With r2SCAN+rVV10, we obtain for Rb2NaHoF6 (space group Fm-3m) (remark: 4f moments left out) a magnetic moment per atom of 0.00 μB/atom. With DFT (PBE), we obtain for wurtzite indium nitride (biaxial ε∥ = -0.8%, (0001) plane) a volume of 16.2 A^3/atom. Measurements on unstrained InN (P63mc) find a volume of 15.39 Å³/atom (diffraction). With PBE with spin-orbit coupling, by independent particles and with the shift to HSE06's gap, we obtain for Rb2GeTeO6 (space group R3) (gap: HSE06, wavelength: 589, thickness: 500) an independent-particle electronic dielectric constant ε∞ with SOC of 3.22. With optB88-vdW, we obtain for NaNbS2 (space group P63/mmc) a CBM effective mass of 0.56 m0. With r2SCAN+rVV10, for the best-conducting or the mean polarisation, we obtain for lithium cobalt hydride (Li4CoH4) (space group I4/m) a photon energy at which the imaginary part of the interband dielectric function reaches 1 (highest-conductivity polarization or polarization average) of 0.40 eV and a lowest plasmon resonance energy (max-conductivity or avg. polarization) of 14.39 eV. Calculations on hexagonal close-packed yttrium with PW91 yield a volume of 32.5 A^3/atom. As measured, Y (P63/mmc) has a volume of 33.79 Å³/atom (diffraction). Calculations on Hf7Ti5Sb4As2 (space group P-4m2) with r2SCAN meta-GGA yield a magnetic moment per atom of 0.00 μB/atom. With r2SCAN meta-GGA, we obtain for Tb2HfN2S2 (space group Cmce) an average surface energy γ_avg of the Wulff particle of 0.66 J/m2, a surface area fraction of the dominant form on the equilibrium crystal shape of 57 %, an ECS flatness of 2.57, an elongation of the equilibrium crystal habit of 1, a sphericity of the Wulff shape of 0.76 and an E_form (5 nm NP) of -2.012 eV per atom. Calculations on ScWO4 (space group P21/c) with r2SCAN+U yield a magnetic moment per atom of 0.00 μB/atom. Calculations on PdSiGe (space group I-4m2) with r2SCAN meta-GGA yield an enthalpy of formation of 0.11 eV per atom. With r2SCAN meta-GGA, we obtain for As8O4 (space group I-42m) an enthalpy of formation of -0.48 eV per atom. With PBE0, we obtain for lutetium vanadium rhenium oxide (Lu4V3ReO14) (space group R-3m) a volume of 11.2 A^3/atom. Calculations on ScHTe (space group P-6m2) with r2SCAN, Reuss's bound at 300 K yield a r2SCAN Reuss-averaged bulk modulus at 300 K of 75 GPa. With PBE+D3(BJ), we obtain for a freestanding sheet of gallium(II) sulfide (GaS) (space group P-6m2) (4L) an energy of cleavage of 0.31 J/m2. With r2SCAN+U, we obtain for FePO4 (space group P-1) a theoretical density of 3.21 g/cm^3 and a formation energy with respect to competing phases of -26 meV/atom. As measured, FePO4 (α, P3121) has a density of 3.05 g/cm³ (298 K, average of five determinations, crystal structure). With vdW-DF-C09, we obtain for KLiTe (space group P4/nmm) a calculated lowest direct bandgap of 2.593 eV.